1. BaZn$_2$GeAl [I4mm], fixed BaZn$_2$GeSi cell: hybrid DFT (HSE06) computed band gap 0.00 eV
2. NaAsS2 [Cc]: DD-RSH-CAM with spin-orbit coupling computed band gap 2.76 eV [observed: NaAsS2 (P21/c): band gap 2.23 eV]
3. C5H4MgN2O5 [P21]: r²SCAN+rVV10 computed band gap 3.74 eV